Calculated properties

compound & space group & case & experiment & functional & remark & result \\
\hline
KZnSiO$_{2}$(BO$_{3}$) & I$\bar{4}$, #82 & no spin & - & r²SCAN & - & density ρ 2.67 g/cc; energy of cohesion 5.40 eV/atom \\
GaAl$_{2}$N$_{3}$ & Cc, #9 & N$_{\mathrm{i}}$, in the growth that favours it most & - & r²SCAN with HSE06 band edges & further charges may be stable & E$_{form}$ (E$_{F}$ at midgap) 5.82 eV \\
CdZnTe$_{2}$ & P$\bar{4}$m2, #115 & - & - & r²SCAN+rVV10 & - & energy above the ground-state hull 12 meV atom⁻¹; energy of cohesion 2.52 eV/atom; density ρ 5.76 g/cc; ΔH$_{f}$ (incl. SOC) -0.505 eV/atom \\
Sr$_{2}$Pb & Pnma, #62 & - & - & r²SCAN & - & bulk modulus divided by modulus of rigidity 1.68; longitudinal sound velocity 2.90 km s⁻¹; shear-wave speed c$_{s}$ 1.67 km s⁻¹; average acoustic velocity 1.85 km s⁻¹; T$_{D}$ 162 K; minimum lattice thermal conductivity 0.30 W m⁻¹ K⁻¹ \\
monoclinic Ba₄BiPBr₂ & No. 10 & - & - & r²SCAN shifted to the HSE06 gap+SOC & - & index of refraction for b-polarized light (589 nm) 2.58; refractive index (589 nm, 9° from c) 2.77; 589 nm index of refraction with vibration direction approximately normal to (100) 2.78 \\
La$_{5}$Ag$_{4}$Zn & P4/mmm, #123 & - & - & r²SCAN & - & occupation n_3d per Zn atom 9.9; centre of gravity of the occupied Zn 3d states with respect to the Fermi energy -7.15 eV \\
HgCd$_{2}$Se$_{3}$ & Cc, #9 & at 300 K & - & r²SCAN+rVV10 & - & lattice thermal conductivity along the a axis within a single 100 nm grain 0.58 W m⁻¹ K⁻¹; lattice contribution to the thermal conductivity along b within one grain of size 100 nm 0.51 W m⁻¹ K⁻¹; κ$_{L}$ ∥ c (within one 100 nm grain) 0.61 W m⁻¹ K⁻¹ \\
ScNi2 & Fd-3m & - & volume = 13.72 Å³/atom (diffraction) & optPBE-vdW & - & V/N 14 Å³ per atom \\
AgCd2GaSe4 & I-42m & - & - & r²SCAN+rVV10 & - & V/N 26 Å³ per atom \\
BaSrYNbO$_{6}$ & F$\bar{4}$3m, #216 & - & - & r²SCAN & - & total magnetic moment per atom 0.0 μB per atom \\
amorphous Al$_{2}$Be$_{2}$O$_{5}$/4H-SiC & - & - & - & r²SCAN with hybrid band edges & a learned potential made the glass & hole barrier from the semiconductor into the insulator 3.079 eV \\
Li4SrP2 & R-3m & - & - & r²SCAN+SOC & - & thermopower S (undoped, T = 900 K) -196 μV K⁻¹ \\
BiGeTe$_{3}$ & P2$_{1}$/m, #11 & - & - & r²SCAN+rVV10 & - & C$_{44}$ 3.8 GPa; C$_{55}$ 11.0 GPa; C$_{66}$ 12.2 GPa; C$_{15}$ -4.0 GPa; C$_{25}$ -3.0 GPa; C$_{35}$ -3.0 GPa \\
MgZn2Te3 & Imm2 & - & - & MACE-MPA-0 (machine-learned potential) & - & total energy with respect to the Cc-ordered phase 0.284 meV atom⁻¹ \\
Pt$_{2}$ZnSn$_{4}$ & R$\bar{3}$m, #166 & - & - & PET-OMAD-S (machine-learned potential) & - & arithmetic mean of the Voigt and Reuss shear moduli 26.33 GPa; aggregate Young's modulus Y (VRH) 72.04 GPa; c$_{11}$ 118.3 GPa; c$_{12}$ 76.32 GPa; c$_{13}$ 69.16 GPa; c$_{33}$ 155.9 GPa \\
CuCo4GaS8 & F-43m & at 600 K & - & r²SCAN & - & lattice heat conductivity 9.4 W m⁻¹ K⁻¹; isotopically pure κ$_{ph}$ 9.4 W m⁻¹ K⁻¹; lattice thermal conductivity at a grain size of 100 nm 5.3 W m⁻¹ K⁻¹; phononic thermal diffusivity 3.7 mm²/s; isochoric heat capacity Cv 2.57 MJ/(m³ K); heat-capacity-weighted anharmonic phonon linewidth as a percentage of frequency 1.3 \\
C$_{11}$H$_{18}$EuI$_{2}$N$_{4}$O$_{3}$ & P$\bar{1}$, #2 & 151Eu Mössbauer spectrum & - & r²SCAN+rVV10 & - & isomeric shift of Eu referred to EuF$_{3}$ -8.8 mm/s; eQV_zz(Eu) -15.08 mm/s; principal EFG component V$_{zz}$ at the Eu site -12.0 ×10²¹ V/m²; asymmetry parameter η of the Eu EFG tensor 0.72 \\
Tl$_{2}$CdZnF$_{6}$ & Fm$\bar{3}$m, #225 & - & - & AM05 & - & V/N 16 Å³ per atom \\
MgIn19 & P4/mmm & - & - & r²SCAN & - & interband ε$_{2}$ at 0.5 eV 157; interband ε$_{2}$ at 0.75 eV 64; interband ε$_{2}$ at 1 eV 43; interband ε$_{2}$ at 1.25 eV 39; interband ε$_{2}$ at 1.5 eV 40; interband ε$_{2}$ at 2 eV 14 \\
perovskite SrIrO$_{3}$ & - & dilute Pt solute & - & r²SCAN & it replaces Ir; with a chemical potential of 0.0 eV for the replaced atom & enthalpy of solution from the pure element 0.65 eV \\
alpha-GeTe & R3m & interstitial Pt, in the growth that favours it most & - & r²SCAN+rVV10 with HSE06 band edges & further charges may be stable & formation energy (charge +2, Fermi level at VBM) 2.79 eV; formation energy (charge 0, Fermi level at VBM) 2.12 eV \\
spinel CdFe$_{2}$O$_{4}$ & Fd$\bar{3}$m, #227 & (3 1 1) surface, top layer half a layer of O, then Fe and, on the other side, top layer half a layer of O, then O & - & r²SCAN+U & - & average surface energy 1.24 J/m2; E − E$_{VBM}$ of occupied surface states 0.68 eV; onset of empty surface states below the bulk CB edge 1.02 eV; tensile surface stress averaged over both faces and all in-plane directions 0.9 N/m \\
WO(PO4) & P212121 & - & - & HSE & - & theoretical lowest direct bandgap 0.94 eV \\
Er$_{3}$Pd$_{20}$P$_{6}$ & Fm$\bar{3}$m, #225 & - & - & r²SCAN & - & principal EFG component V$_{zz}$ at the P site 0.66 ×10²¹ V/m²; asymmetry parameter η of the P EFG tensor 0.00 \\
K$_{3}$GdCl$_{6}$ & P2$_{1}$/c, #14 & - & - & r²SCAN+rVV10 & - & occupation n_3p per K atom 6.0; occupied K 3p band center relative to the valence band maximum -10.94 eV; occupation n_5d per Gd atom 1.6; occupation n_4f per Gd atom 7.1; occupied Gd 4f band center relative to the valence band maximum -2.68 eV; occupation n_3p per Cl atom 5.6 \\
AgAuAs2O4 & Pm & - & - & HSE & - & conduction-band effective mass 0.68 m₀ \\
CdGeAsSb & Cc, #9 & +2% biaxial strain in the (100) plane, other dimensions held & - & PBE0-1/3 & - & strain energy 9.450 meV atom⁻¹; mean biaxial stress (tension positive) 2.598 GPa \\
RhPd$_{2}$AgIn$_{4}$ & R$\bar{3}$m, #166 & - & - & r²SCAN & metallic, and in good metals electrons carry most of the heat & bulk modulus divided by modulus of rigidity 4.79; longitudinal sound velocity 3.89 km s⁻¹; shear-wave speed c$_{s}$ 1.57 km s⁻¹; average acoustic velocity 1.78 km s⁻¹; T$_{D}$ 204 K; minimum lattice thermal conductivity 0.58 W m⁻¹ K⁻¹ \\
LaBiS & I4/mmm, #139 & - & - & r²SCAN+rVV10 & - & interband ε$_{2}$ at 0.5 eV 2.6; interband ε$_{2}$ at 0.75 eV 8.1; interband ε$_{2}$ at 1 eV 6.0; interband ε$_{2}$ at 1.25 eV 4.2; interband ε$_{2}$ at 1.5 eV 3.5; interband ε$_{2}$ at 2 eV 5.6 \\
GdNiZn & P31m, #157 & Al$_{\mathrm{Ni}}$ (9-fold site), 1 in 9 & - & GGA-PBEsol & - & a-axis length 6.916 Å; lattice parameter c 3.843 Å; ⟨d⟩ from the doped site to its 9 NNs 2.869 Å; per-atom volume change ΔV/V$_{0}$ 2.048 % \\
Ta$_{4}$CoRh & P4/mcc, #124 & - & - & r²SCAN & - & size of the Co NMR quadrupolar coupling C$_{Q}$ 25.5 MHz; frequency of the uppermost Co NQR line 5.46 MHz; principal EFG component V$_{zz}$ at the Rh site -4.45 ×10²¹ V/m²; asymmetry parameter η of the Rh EFG tensor 0.00 \\
LaZn$_{5}$(0001) [P6/mmm]/TiW(111) [Fd$\bar{3}$m] [bcc (111)] interface & - & - & - & r²SCAN+rVV10 & - & work of separation per unit area 3.85 J/m2; minimum interfacial distance 2.53 Å; work function difference (film minus the substrate) 0.369 eV \\